{"compound": "3C-SiC", "space_group": "F-43m, no. 216", "system": "at 9 GPa", "method": "Tersoff (force field)", "atomic volume [Å³/atom]": 10.0, "expt.": "SiC (F-43m) at ambient pressure: volume = 10.35 Å³/atom (diffraction)"}
{"compound": "Ta3W3C2N", "space_group": "P3, no. 143", "method": "DFT-r2SCAN", "atomic volume [Å³/atom]": 13.0}